Simulation summary

1. La0.733Y0.267Ir3B2 (P6/mmm, No. 191), random solid solution: r2SCAN V/N 13.8 A^3/atom
2. ScZr4Zn (P4/mmm, No. 123): r2SCAN unscreened free-carrier plasma energy ħω_p 3.32 eV, lowest unscreened intraband plasma energy over electric-field directions 2.54 eV, position of the lowest plasmon resonance 15.38 eV, localized surface plasmon resonance quality factor −ε1/ε2 at 633 nm 0.06, solar-weighted absorptance of an optically thick sample 41 %, visible transmittance T_vis at a film thickness of 10 nm 24 %
3. NaAlTe2 (I4/mcm): r2SCAN+rVV10 shifted to the HSE06 gap ordinary refractive index at 589 nm 2.77, nc(589 nm) 3.03
4. Mg2SnGeP4 (I-4): r2SCAN slope of the VB edge energy vs. temperature at T = 300 K in a fixed cell 0.19 meV/K, zero-point renormalization of the valence band maximum at fixed lattice parameters 37 meV, fixed-lattice ΔE_VBM(300 K) 76 meV
5. K2ZnPH (P2_1/m, No. 11): r2SCAN effective mass of electrons at an angle of 6° to the normal of the ab plane 0.61 m_0, electron mass transverse to that direction 0.55 m_0
6. C14H26CdN2O12 (P-1, No. 2): r2SCAN+rVV10 Vzz(N) -7.36 ×10²¹ V/m², asymmetry parameter of the electric field gradient at N 0.21, size of the N NMR quadrupolar coupling CQ 3.64 MHz, highest zero-field quadrupole resonance frequency of the N nuclei 2.92 MHz, Vzz(Cd) 7.48 ×10²¹ V/m², asymmetry parameter of the electric field gradient at Cd 0.66
7. SrSb2F12 (P-1, No. 2), free carriers (electrons): r2SCAN with spin–orbit coupling thermopower at 900 K for a doping level of 1e+18 cm⁻³ -603 uV/K, thermopower at 900 K for a doping level of 1e+19 cm⁻³ -406 uV/K, thermopower at 900 K for a doping level of 1e+20 cm⁻³ -215 uV/K, thermopower at 900 K for a doping level of 1e+21 cm⁻³ -63 uV/K
8. YCo2Ni (R-3m, No. 166): r2SCAN average QTAIM atomic volume of Y 14.3 Å3, average QTAIM atomic volume of Co 14.5 Å3, average QTAIM atomic volume of Ni 14.2 Å3
9. K2MnH5 (P4/mmm, No. 123): HISS (remark: not the ground state) max. atomic spin moment ms 1.815 Bohr magnetons
10. SrZn2P2 (P-3m1, No. 164): GW (G0W0 from r2SCAN) calculated smallest valence-to-conduction band separation at the same k-point 1.89 eV, QP renormalization factor Z_VBM 0.77, quasiparticle renormalization factor Z at the CBM 0.79, calculated band-gap energy (incl. SOC) 1.66 eV, calculated Eg^dir (with SOC) 1.87 eV [measured: smallest direct gap = 1.89 eV (powder, diffuse reflectance), band gap = 1.7 eV (powder, diffuse reflectance)]
11. C17H8Br2F4O2 (P-1, No. 2): r2SCAN+rVV10 E_form -0.30 eV/atom
12. MgZrN2 (I4_1/amd, No. 141), O_N defect: HSE06 (1+/0) defect level above the top of the valence band 1.60 eV, donor ionization energy (1+/0) 0.00 eV